Simulation summary

When CoTiO3 (R-3) is measured, the highest zone-centre phonon is 693 cm⁻¹ (ilmenite, single crystal, 300 K, polarized Raman scattering). When rhombohedral CoTiO3 [#148] is calculated with PBEsol+U (remark: without LO-TO splitting), the highest phonon wavenumber at q = 0 (without LO–TO splitting) is 679 cm^-1.

We ran r2SCAN on orthorhombic YGe2 [#63] and found that its nearest-neighbour spacing d(Ge–Ge) is 2.50 angstrom and its closest Y–Ge contact distance is 2.95 angstrom.